Calculated properties

Compound & Symmetry & Functional & Remark & Formation energy [eV per atom] & lab value \\
\hline
HMgP & Pnma & HSE06 & - & -0.38 & - \\
Cl$_{5}$FeLiNa & C2/c & r2SCAN+U+rVV10 & - & -1.50 & - \\
Ti2N & P-31m & r2SCAN & - & -1.39 & Ti2N (P42/mnm): formation enthalpy -1.373 eV/atom (handbook value quoted as experimental) \\
Al$_{3}$VZr$_{2}$ & R-3m & r2SCAN & - & -0.53 & - \\
Ca2FeRhO6 & P-1 & r2SCAN+U & - & -2.10 & - \\
Cs2Ag2TiSe4 & C222 & r2SCAN+rVV10 & - & -1.11 & - \\
Pt2CuAl & P4mm & BLYP & - & -0.52 & - \\
TlMgGaF6 & Imma & r2SCAN & - & -3.04 & - \\
Ge$_{3}$O$_{8}$Sr$_{2}$ & C2/m & PBEsol+D3 & doubtful: it includes the strain energy of another functional's geometry & -2.28 & - \\
Y2TaBiO8 & I-4m2 & MACE-MPA-0 (machine-learned potential) & - & -2.66 & - \\
MgPdRhTi & F-43m & r2SCAN & - & -0.69 & - \\
FrCdCl3 & Pm-3m & r2SCAN+rVV10 & - & -1.84 & - \\